Within r2SCAN+rVV10, C11H6ClO3P in #2 is found to have a nearest-neighbour C–H distance of 1.08 Å, a nearest-neighbour C–O distance of 1.20 Å, a closest C–C contact distance of 1.37 Å, a nearest-neighbour P–O distance of 1.61 Å and a nearest-neighbour P–Cl distance of 2.12 Å.

C12H13NO4 in #2 was studied in r2SCAN+rVV10, where its K/G equals 2.67, its compressional wave velocity equals 3.54 km s⁻¹, its v_t equals 1.77 km s⁻¹, its Debye-averaged speed of sound equals 1.99 km s⁻¹, its Debye temperature θ_D equals 285 K and its minimum lattice contribution to the thermal conductivity equals 0.91 W/(m K).

The Mössbauer hyperfine parameters of 99Ru in La2O2OsP2Ru in #115 was studied in DFT (r2SCAN), where its Ru Mössbauer isomer shift with respect to ruthenium metal equals -0.42 mm/s, its ruthenium nuclear quadrupole coupling e²Qq equals 0.40 mm/s, its zz component of the Ru electric-field-gradient tensor in its principal axis system equals 5.14 ×10²¹ V/m² and its asymmetry parameter η of the Ru EFG tensor equals 0.00.

K2HgBr3Cl in Cm was studied in r2SCAN+SOC, where its formation energy equals -1.50 eV per atom.

C10H9NO2 in #4 (P = 2 GPa) was studied in r2SCAN+D3(BJ), where its volume equals 8.4 Å³/atom. When C10H9NO2 (P21) at ambient pressure is measured, the volume is 9.85 Å³/atom (294 K, diffraction).

HfS5Zn3 in #51 was studied in r2SCAN+rVV10, where its formation energy equals -1.22 eV per atom.

Er3K3NpS8 in #166 was studied in hybrid DFT (HSE06) (remark: 4f levels left out), where its calculated direct band gap equals 3.13 eV.

FeLiO6Si2 clinopyroxene in #14 (absolute temperature 600 K) was studied in r2SCAN+U, where its 50% thermal conductivity accumulation frequency at 100 nm grain size equals 101 cm-1 and its 90% thermal conductivity accumulation frequency at 100 nm grain size equals 707 cm-1.

AsPd8 in #139 was studied in DFT (r2SCAN), where its average QTAIM atomic volume of Pd equals 14.9 Å3 and its average QTAIM atomic volume of As equals 14.9 Å3.

Within DFT (r2SCAN), Tl3As2F9 in P-3m1 is found to have a volume of 19.0 Å³/atom.

CrMn2Ni in Fm-3m was studied in DFT-PBEsol (remark: doubtful: the cell is unstable against strain in DFT), where its compression modulus equals 178 GPa.

AgCaP in #62 was studied in DFT (r2SCAN), where its electronic part of the relative permittivity (ε_el) equals 11.4, its lattice contribution to the static dielectric constant equals 7.93, its index of refraction equals 3.38, its birefringence equals 0.229, its below-bandgap Fresnel reflectance equals 0.296 and its electronic polarizability equals 11.1 Å³ per formula unit.

Conduction electrons in BGe3H4NO8 in #2 was studied in r2SCAN + spin-orbit coupling, where its largest ratio of power factor to scattering time at 300 K equals 2.9 ×10¹⁰ W/(m K² s), its largest ratio of power factor to scattering time at 600 K equals 7.9 ×10¹⁰ W/(m K² s) and its largest ratio of power factor to scattering time at 900 K equals 14 ×10¹⁰ W/(m K² s).

Within DFT (r2SCAN), TiCu4Zn in Pmmm (remark: metallic, and in good metals electrons carry most of the heat) is found to have a K/G of 3.04, a compressional wave velocity of 5.07 km s⁻¹, a v_t of 2.43 km s⁻¹, a Debye-averaged speed of sound of 2.73 km s⁻¹, a Debye temperature θ_D of 349 K and a minimum lattice contribution to the thermal conductivity of 1.0 W/(m K).

The (11-20) surface of Be3Cu2Pd in #164 was studied in DFT (r2SCAN), where its surface energy equals 1.82 J/m2.

Lu5OSe4 in #139 was studied in hybrid DFT (HSE06), where its calculated energy gap equals 0.00 eV.